Calculated properties

[r2SCAN+rVV10] BaSr₃Pd in Cmmm: energy width ΔE of the hyperbolic window = 0.00 eV, average imaginary part of the interband relative permittivity (800–2500 nm) = 31
[r2SCAN+rVV10] C₂₀H₃₄N₄O₁₈U₂ in P1̄: 44 component of the elastic stiffness tensor in Voigt notation = 11.3 GPa, 55 component of the elastic stiffness tensor in Voigt notation = 7.4 GPa, 66 component of the elastic stiffness tensor in Voigt notation = 7.1 GPa, 14 component of the elastic stiffness tensor in Voigt notation = -1.7 GPa, 15 component of the elastic stiffness tensor in Voigt notation = -1.6 GPa, 16 component of the elastic stiffness tensor in Voigt notation = 2.8 GPa
[vdW-DF3-opt2] BCl3 in P63/m, at 4 GPa: volume per atom = 19.6 A^3/atom [lab value: BCl3 (P63/m) at ambient pressure: volume = 26.21 Å³/atom (diffraction)]
[r2SCAN meta-GGA] InPO₄ in Pnma, at 600 K: phononic part of the thermal conductivity = 2.2 W/(m·K), κL (isotopically pure) = 2.2 W/(m·K), κ_lat (grain size 100 nm) = 1.8 W/(m·K), lattice thermal diffusivity αL = 0.75 mm²/s, constant-volume volumetric heat capacity ρc_v = 2.89 MJ/(m³ K), anharmonic phonon line width in % of frequency (heat-capacity-weighted average) = 5.4
[PET-OMat-S+D3(BJ) (machine-learned potential)] LiSbSe2 in R-3m: formation enthalpy = -0.67 eV atom⁻¹
[r2SCAN+rVV10] Fr₂TlBr₄ in I4/mmm: principal component of the electric field gradient at the francium site = -3.26 ×10²¹ V/m², asymmetry parameter of the electric field gradient at Fr = 0.00, principal component of the electric field gradient at the thallium site = 3.62 ×10²¹ V/m², asymmetry parameter of the electric field gradient at Tl = 0.00
[r2SCAN meta-GGA] AgAu₃In in P2₁/m: principal component of the electric field gradient at the silver site = 1.53 ×10²¹ V/m², asymmetry parameter of the electric field gradient at Ag = 0.33, principal component of the electric field gradient at the indium site = -3.33 ×10²¹ V/m², asymmetry parameter of the electric field gradient at In = 0.78, magnitude of the In quadrupole coupling constant = 62.2 MHz, highest NQR transition frequency for In = 9.84 MHz
[r2SCAN meta-GGA] Sr₂Mg₃GaSn₄ in P4̄m2: density = 4.772 g/cm^3, average nearest-neighbor distance = 2.993 angstrom, cell parameter a = 4.849 angstrom, length of lattice vector c = 11.73 angstrom, average Mg-site bond length (first coordination sphere) = 2.863 angstrom
[r2SCAN + SOC] SrIn₂P₂ in P6₃/mmc (remark: The undoped crystal's own electrons and holes change the coefficient by 10 μV/K or more up to 10¹⁸ per cm³ at 900 K, and the second set's often at heavier doping and lower temperature too. Those values hang on the gap, and on giving electrons and holes the same relaxation time. r2SCAN usually makes a gap too narrow. HSE06 gives these bands a gap of 1.03 eV): undoped Seebeck coefficient at 600 K = -43 μV/K
[HSE06 + SOC] Bi₂B₈O₁₅ in P1̄, valence-band holes: S (600 K, doping 1e+18 cm⁻³) = 615 μV/K, S (600 K, doping 1e+19 cm⁻³) = 417 μV/K, S (600 K, doping 1e+20 cm⁻³) = 221 μV/K, S (600 K, doping 1e+21 cm⁻³) = 64 μV/K
[r2SCAN+rVV10] TlCu3Te3 in R-3: Fermi-level DOS including spin-orbit effects = 0.63 per eV per atom
[r2SCAN meta-GGA] Lu2TaBiO8 in C2: reciprocal of the direction-averaged inverse hole effective mass = 2.259 m_0
[r2SCAN meta-GGA] Zr₂NbPt in P4/mmm: principal component of the electric field gradient at the zirconium site = 3.08 ×10²¹ V/m², asymmetry parameter of the electric field gradient at Zr = 0.00, magnitude of the Zr quadrupole coupling constant = 13.1 MHz, highest NQR transition frequency for Zr = 3.93 MHz, principal component of the electric field gradient at the niobium site = 8.52 ×10²¹ V/m², asymmetry parameter of the electric field gradient at Nb = 0.00
[r2SCAN meta-GGA] FeIr₄ in I4/m: volume per atom = 13.8 A^3/atom
[r2SCAN meta-GGA] La3Ag4Ga4 in Immm: imaginary part of the interband dielectric function at 0.5 eV = 91, imaginary part of the interband dielectric function at 0.75 eV = 44, imaginary part of the interband dielectric function at 1 eV = 29, imaginary part of the interband dielectric function at 1.25 eV = 20, imaginary part of the interband dielectric function at 1.5 eV = 14, imaginary part of the interband dielectric function at 2 eV = 13
[DFT (PBEsol)] Zr₅Tl in Cmmm: volume per atom = 21.9 A^3/atom